Calculated properties

PET-OMAD-S (machine-learned potential) run on ordered CdTe0.25Se0.75 in Cm finished: mean linear thermal expansion coefficient at 300 K = 4.302 10⁻⁶/K, mean Grüneisen parameter at 300 K = 0.453, heat capacity at constant pressure at 300 K = 48.40 J/(mol K), entropy at 298.15 K = 89.48 J/(mol K)
a learned potential, quasi-harmonic to first order, at constant pressure, on a structure that the potential relaxed and DFT didn't run on BaSrPb in Pnma finished: heat capacity at constant pressure at 300 K by a learned potential = 75.6 J/(mol K)
PBEsol run on wurtzite InSb in P63mc, wurtzite input cell finished: lowest optical phonon at the zone centre (negative if imaginary) = 28.36 cm⁻¹, mean linear thermal expansion coefficient at 300 K = 4.763 10⁻⁶/K, thermal expansion coefficient across the c axis at 300 K = 4.360 10⁻⁶/K, thermal expansion coefficient along the c axis at 300 K = 5.571 10⁻⁶/K, mean Grüneisen parameter at 300 K = 0.524, heat capacity at constant pressure at 300 K = 48.48 J/(mol K) [experimental value: InSb (F-43m): linear thermal expansion coefficient = 5.37 10⁻⁶/K (295 K), Grüneisen parameter = 0.5 (298 K); InSb (I, F-43m): linear thermal expansion coefficient = 5.04 10⁻⁶/K (single crystal, 300 K); InSb (sphalerite, F-43m): linear thermal expansion coefficient = 4.7 10⁻⁶/K (300 K); InSb (zincblende, F-43m): heat capacity = 48 J/(mol K)]
PET-OMAD-S (machine-learned potential) run on SrRh2P2 in I4/mmm finished: lowest optical phonon at the zone centre (negative if imaginary) = 93.44 cm⁻¹, mean linear thermal expansion coefficient at 300 K = 12.16 10⁻⁶/K, mean Grüneisen parameter at 300 K = 1.270, heat capacity at constant pressure at 300 K = 115.90 J/(mol K), entropy at 298.15 K = 160.60 J/(mol K)
PBEsol run on D022 TaAl3 in I4/mmm finished: entropy at 298.15 K = 96.12 J/(mol K)
PBEsol run on CsCl-type PdBe finished: mean linear thermal expansion coefficient at 300 K = 10.81 10⁻⁶/K, mean Grüneisen parameter at 300 K = 1.922, heat capacity at constant pressure at 300 K = 43.62 J/(mol K), entropy at 298.15 K = 48.06 J/(mol K)
PBEsol run on RuOsSi2 in P4/mmm finished: mean linear thermal expansion coefficient at 300 K = 7.405 10⁻⁶/K, mean Grüneisen parameter at 300 K = 2.248, heat capacity at constant pressure at 300 K = 89.80 J/(mol K), entropy at 298.15 K = 98.32 J/(mol K)
a learned potential, harmonic, at constant volume, on a structure that the potential relaxed and DFT didn't run on Ca4BiAsI2 in R-3m finished: harmonic heat capacity at 298 K by a learned potential = 192.8 J/(mol K)
PBEsol run on beta-SiC finished: mean linear thermal expansion coefficient at 300 K = 2.308 10⁻⁶/K, mean Grüneisen parameter at 300 K = 0.705, heat capacity at constant pressure at 300 K = 27.22 J/(mol K), entropy at 298.15 K = 17.096 J/(mol K) [experimental value: linear thermal expansion coefficient = 4.2 10⁻⁶/K (3C), heat capacity = 26.8 J/(mol K) (β, 298.15 K), standard entropy = 16.5 J/(mol K) (cubic, 298 K); SiC (phase not stated): Grüneisen parameter = 0.76 (300 K)]
PBEsol run on ZrScCo4Si4 in Cmmm finished: mean linear thermal expansion coefficient at 300 K = 7.593 10⁻⁶/K, mean Grüneisen parameter at 300 K = 1.563, heat capacity at constant pressure at 300 K = 217.4 J/(mol K), entropy at 298.15 K = 221.7 J/(mol K)
PBEsol with the coupling to phonons run on rock-salt HfN in Fm-3m finished: Sommerfeld coefficient γ = 2.43 mJ/(mol K²) [experimental value: Sommerfeld coefficient = 2.72 mJ/(mol K²) (nearly stoichiometric composition)]
PET-MAD, harmonic, on a structure that the potential relaxed and DFT didn't run on KTi4As5 in P-6m2 finished: ratio of the lowest phonon gap's upper edge to its lower (1 if there is no gap) by a learned potential = 1, zero-point energy by a learned potential = 33.4 meV per atom, vibrational entropy at 298 K by a learned potential = 310 J/(mol K)
a learned potential, harmonic, on a structure that the potential relaxed and DFT didn't run on CaCN2 in I4/mcm finished: ratio of the lowest phonon gap's upper edge to its lower (1 if there is no gap) by a learned potential = 1.57, zero-point energy by a learned potential = 102.4 meV per atom, vibrational entropy at 298 K by a learned potential = 69.2 J/(mol K) [experimental value: CaCN2 (F5_1, R-3m): standard entropy = 81.6 J/(mol K) (298 K)]
PBEsol run on B1 PbS finished: mean linear thermal expansion coefficient at 300 K = 20.00 10⁻⁶/K, mean Grüneisen parameter at 300 K = 2.308, heat capacity at constant pressure at 300 K = 50.34 J/(mol K), entropy at 298.15 K = 89.64 J/(mol K) [experimental value: linear thermal expansion coefficient = 20.3 10⁻⁶/K (cubic), Grüneisen parameter = 2 (NaCl type), heat capacity = 50.2 J/(mol K) (273 K), standard entropy = 91.2 J/(mol K) (298.15 K, evaluated compilation)]
PBE run on B1 CsI finished: mean linear thermal expansion coefficient at 300 K = 43.23 10⁻⁶/K, mean Grüneisen parameter at 300 K = 1.582, heat capacity at constant pressure at 300 K = 52.74 J/(mol K), entropy at 298.15 K = 130.08 J/(mol K) [experimental value: CsI (Pm-3m): linear thermal expansion coefficient = 48 10⁻⁶/K (300 K), Grüneisen parameter = 2 (298.15 K, thermodynamic), heat capacity = 52.8 J/(mol K) (298 K); CsI (cubic, Pm-3m): standard entropy = 123 J/(mol K)]
PBEsol, quasi-harmonic to first order, at constant pressure, with the electrons' part, if any run on Li2LuYO4 in P21/m finished: heat capacity at constant pressure at 300 K by PBEsol = 160.0 J/(mol K)